Calculated properties

Calculations on NdScO3 [Pnma] with PBE+D3 yield an elastic constant C33 of 279 GPa, an elastic constant C44 of 85.4 GPa and an elastic constant C66 of 101 GPa. Calculations on calcium oxide [#194] with DFT (PBEsol) yield an elastic constant C33 of 205.0 GPa, an elastic constant C44 of 61.68 GPa and a Poisson's ratio (Hill average) of 0.333. When CaO (rock salt, Fm-3m) is measured, the Poisson's ratio is 0.223 (273 K, Hill average of single-crystal constants, ultrasonic pulse). Calculations on langasite-type CTGS with HSE06 hybrid DFT yield an elastic constant C33 of 226 GPa, an elastic constant C44 of 23.5 GPa and an elastic constant C66 of 41.6 GPa. In the lab, Ca3Ga3TaSi2O14 (P321) shows a C33 of 227.3 GPa (296 K, at constant electric field), a C44 of 39.02 GPa (4.2 K, ultrasonic pulse-echo) and a C66 of 38.3 GPa (4.2 K, ultrasonic pulse-echo). Calculations on huntite-type YAB with revTPSS yield an elastic constant C33 of 257 GPa, an elastic constant C44 of 70.1 GPa and an elastic constant C66 of 92.8 GPa. Experimentally, it has a C33 of 270.9 GPa (295 K, ultrasonic pulse-echo) and a C44 of 74.9 GPa (295 K, ultrasonic pulse-echo). Calculations on Na3InI6 [#148] with DFT (PBEsol) yield an elastic constant C33 of 26.16 GPa, an elastic constant C44 of 7.44 GPa, a highest zone-centre vibration of the computed cell of 148.0 cm⁻¹, a Poisson's ratio (Hill average) of 0.323, a longitudinal speed of sound in a polycrystal of 2.194 km/s and a transverse speed of sound in a polycrystal of 1.121 km/s. Calculations on β-silver iodide [#186] with revPBE yield an elastic constant C33 of 33.4 GPa, an elastic constant C44 of 5.2 GPa and an elastic constant C66 of 5.7 GPa. Experimentally, it has a C33 of 35.4 GPa (wurtzite, 298 K), a C44 of 3.73 GPa (β, single crystal, 298 K, constant electric field) and a C66 of 3.99 GPa (wurtzite, 298 K). With DFT (PBEsol), we obtain for Cu2ThSb2 [P-3m1] an elastic constant C33 of 129.9 GPa, an elastic constant C44 of 1.44 GPa and a Poisson's ratio (Hill average) of 0.404. Calculations on CsHgTlCl6 [#149] with r2SCAN meta-GGA yield an elastic constant C33 of 15.61 GPa, an elastic constant C44 of 5.83 GPa, a Poisson's ratio (Hill average) of 0.381, a longitudinal speed of sound in a polycrystal of 2.305 km/s, a transverse speed of sound in a polycrystal of 1.010 km/s and an elastic Debye temperature of 103.5 K.